Compound	Space group	System	Method	Result	experiment
TiTaCN	P4/mmm, No. 123	-	MACE-MPA-0 (machine-learned potential)	lowest optical phonon at the zone centre (negative if imaginary) 142.4 cm⁻¹	-
CsCoWCl6	Pmma, No. 51	-	r²SCAN+U+rVV10	net moment 0.00 μB/atom	-
stannite CuZn2InSe4	-	-	r²SCAN+rVV10	density 5.57 g/cm³; cohesive energy 3.30 eV/atom	-
L12 ScGa3	Pm-3m, No. 221	-2.25% biaxial strain in the (111) plane	PBEsol	lattice constant a 4.015 Å; density 6.526 g/cm³; mean distance to the nearest neighbour 2.800 Å; shortest distance from Sc to its first shell of neighbours 2.800 Å; longest distance from Sc to its first shell of neighbours 2.877 Å; strain normal to the (111) plane 1.756 %	unstrained ScGa3 (cubic AuCu3-type, Pm-3m): a = 4.092 Å (powder X-ray diffraction)